| crystal | space group | case | functional | remark | volume per atom [Å3/atom] | expt. |
|---|---|---|---|---|---|---|
| InGa₅BAs₇ | R3m, #160 | - | DFT-r2SCAN | - | 22 | - |
| tetragonal SrC2 | I4/mmm | - | PET-OMat (a learned potential that was trained on PBE), at its own relaxed structure and not DFT's | - | 19 | volume = 19.09 Å³/atom (diffraction) |
| Zr₂AuZn | Cmmm, #65 | - | r²SCAN+rVV10 | - | 19 | - |
| anti-rutile Ti₂N | - | +2.4% biaxial strain in the (100) plane | DFT-PBEsol | - | 12 | unstrained Ti2N (P42/mnm): volume = 12.37 Å³/atom (diffraction) |
| K₃NdAs₂S₈ | C2/c, #15 | - | r²SCAN+rVV10 | - | 27 | volume = 27.57 Å³/atom (180 K, diffraction) |
| Cs₂K₂Mg₄SbAs₃ | I4mm, #107 | +0.75% biaxial strain in the (001) plane | mBEEF | - | 31 | - |
| La₄Ge₂SSe | Cmmm, #65 | at 2 GPa | PET-OMAD-S (machine-learned potential) | - | 27 | - |
| Cs₂PuBr₆ | Fm3̄m, #225 | - | r²SCAN+U | - | 39 | - |
| Sr₅Ca₂₄ | I4̄3m, #217 | - | DFT-r2SCAN | - | 46 | - |
| Sr₁.₈₇₅Ca₁.₁₂₅SiO | Pnma, #62 | chemically disordered alloy | r²SCAN+rVV10 | - | 24 | - |
| stannite-type Cu₂CoSnS₄ | - | - | BLYP | - | 21 | volume = 19.63 Å³/atom (diffraction) |
| MgZrAg | P4/nmm, #129 | - | EAM (force field) | doubtful: it relaxed to a cell whose proportions differ from the given one's by over 8% | 21 | - |
| RbBCl4 | P-421c | - | r²SCAN+rVV10 | - | 27 | - |
| LiYAuGa | F-43m | - | DFT-r2SCAN | - | 18 | - |
| rutile NbO2 | P42/mnm | - | DFT-r2SCAN | - | 12 | NbO2 (I41/a): volume = 11.59 Å³/atom (diffraction) |
| ZrVTe₄ | P3̄m1, #164 | 2 + 2 superlattice | BEEF-vdW | - | 29 | - |